r²SCAN predicts that YAuIn2 in I4/mmm has a Drude plasma energy ħΩ_p of 5.04 eV, a Fermi-surface rms average of vF of 8.65 ×10⁵ m/s, an interconnect figure of merit ρλ of 17.3 ×10⁻¹⁶ Ω m², a minimum plasma frequency of 3.97 eV, a ħω_p (max) of 5.49 eV and a resistivity × MFP along the best axis of 14.7 ×10⁻¹⁶ Ω m². r²SCAN+rVV10 gives germanium disulfide (0001) in R-3m a surface ionization potential (IP) of 6.70 eV. r²SCAN predicts that Y3IrPd2Al3 in P-62m has an aluminum 3p occupation number per atom of 2.2 and an occupied Al 3p band centre relative to EF of -2.84 eV. r²SCAN+rVV10 gives Ce3TiSb5 in P63/mcm a Vzz(Ti) of -3.70 ×10²¹ V/m², a Ti-site field-gradient asymmetry parameter of 0.00, a Ti quadrupolar coupling magnitude of 22.1 MHz and a highest nuclear quadrupole resonance frequency of titanium of 4.74 MHz. r²SCAN gives Cs3KHg2F8 in P-3m1 a theoretical smallest direct gap of 3.52 eV and a theoretical Eg (with SOC) of 3.37 eV. r²SCAN gives Ca3GeN in Pm-3m a formation enthalpy of -0.87 eV per atom. r²SCAN predicts that CrAl2 in Cmcm has a Cr 3d partial density of states at the Fermi level per eV per Cr atom of 0.53 and an Al 3p partial density of states at the Fermi level per eV per Al atom of 0.11. PET-MAD-S 1.6 (machine-learned potential) predicts that α-tin (-2% uniaxial strain parallel to [110]) has a volume per atom of 35.3 Å^3/atom. In experiments on unstrained Sn (Fd-3m), the volume is 34.19 Å³/atom (diffraction). r²SCAN+rVV10 predicts that C3H8ClNO2 in P21/c has an energy above the hull (EAH) of 162 meV per atom, a cohesive energy Ec of 4.12 eV per atom and a mass per unit volume of 1.51 g cm⁻³. r²SCAN gives V5FeRu2 in I4/mmm an iron site moment of 2.22 Bohr magnetons and a ruthenium site moment of 0.18 Bohr magnetons. r²SCAN+SOC predicts that In2Al2As3Bi in R3m (remark: doubtful: it includes the strain energy of another functional's geometry) has a formation enthalpy of -0.33 eV per atom. HSE06 with spin–orbit coupling predicts that electron carriers in CaZn(SO4)2 in C2/m has a Seebeck coefficient S at T = 300 K and doping concentration 1e+18 cm⁻³ of -412 μV/K, a Seebeck coefficient S at T = 300 K and doping concentration 1e+19 cm⁻³ of -221 μV/K and a Seebeck coefficient S at T = 300 K and doping concentration 1e+20 cm⁻³ of -73 μV/K. LAK gives C54 RuAl2 (-0.75% uniaxial strain parallel to [010]) an E(ε) − E(0) of 0.785 meV per atom and a uniaxial stress σ (positive in tension) of -2.372 GPa. r²SCAN predicts that EuZr4(PO4)6 in R-3 has a europium 5d occupation number per atom of 0.6, a centroid of the occupied Eu 5d PDOS (E_VBM = 0) of -7.02 eV, a europium 4f occupation number per atom of 7.0, a centroid of the occupied Eu 4f PDOS (E_VBM = 0) of -0.06 eV, a zirconium 4d occupation number per atom of 1.6 and a centroid of the occupied Zr 4d PDOS (E_VBM = 0) of -7.61 eV. PBEsol+DMFT gives NiAu2Sb6 in P-31m a largest lasting magnetic moment of any d shell in the paramagnetic regime of 0.047 Bohr magnetons, a largest instantaneous d-shell moment m_inst of 0.968 Bohr magnetons and a QP mass enhancement of 1.055. r²SCAN gives Ag6ZnAl in P-6m2 a R(450 nm) of 70 %, a R(550 nm) of 83 %, a R(633 nm) of 88 % and a R(650 nm) of 89 %. r²SCAN predicts that Ca2Bi in I4/mmm has a minimum site-exchange energy of two unlike atoms of 3.56 eV. PBEsol predicts that the (100) surface of Ge9C in Imm2 (7.7 Å film) has an E_surf of 0.96 J/m2. HSE06 predicts that copper metasilicate in Pmma has a theoretical band gap Eg of 4.32 eV. Experiment gives CuSiO3 (dehydrated dioptase, R-3) a band gap of 3.52 eV (powder, 300 K, UV-VIS reflectance). r²SCAN gives Cu4Ti3O8 in R-3m a volume per atom of 11.7 Å^3/atom. DD-RSH-CAM with spin-orbit coupling predicts that La2ScGaO6 in P21/c has a theoretical DD-RSH-CAM minimum direct gap minus fundamental gap of 0.08 eV. r²SCAN predicts that InSn2S4 in Cmmm has a sulfur 3p occupation number per atom of 4.6 and an occupied S 3p band centre relative to EF of -3.28 eV. r²SCAN+rVV10 gives amorphous Zn67In17W16 oxide (remark: a learned potential made the glass) a mass density ρm of 6.232 g cm⁻³, an elastic modulus of 76.820 GPa, an average number of nearest neighbors per cation of 4.659, a bond length averaged over all bonds of 1.999 Å and a formation energy of -1.781 eV per atom. r²SCAN gives CaRhF6 in R-3 a 1D u_rms(Ca) at 298 K of 0.141 Å, a 1D u_rms(Rh) at 298 K of 0.119 Å and a 1D u_rms(F) at 298 K of 0.167 Å. AM05 gives CaAl2 in R-3m a DOS near EF (about ±0.2 eV) of 0.499 states/eV per atom and a mean carrier speed at the Fermi energy of 6.733 10⁵ m/s. r²SCAN gives Nb3CoAl3Si2 in P-62m a formation enthalpy of -0.51 eV per atom. r²SCAN gives Nb5Pd4Si4 in I4/m a mean interband ε″ (800–2500 nm) of 44. r²SCAN gives ThNiIn in P-62m a total DOS at the Fermi energy calculated with SOC of 0.51 per eV per atom. r²SCAN+U predicts that Sr2MnO3F in P4/nmm has a m* of holes parallel to the (001) plane of 5.3 m_e. PBEsol predicts that As_Ge (site 3 of 3) in Si6Ge5Sn in P-4m2 (1 out of 20) has a substitution energy of 0.30 eV. PBEsol predicts that In2GaAl3As6 in C222 has a volume per atom of 24.4 Å^3/atom. HSE06 gives C8H9ClO2 in Pnma a theoretical band gap Eg of 4.62 eV.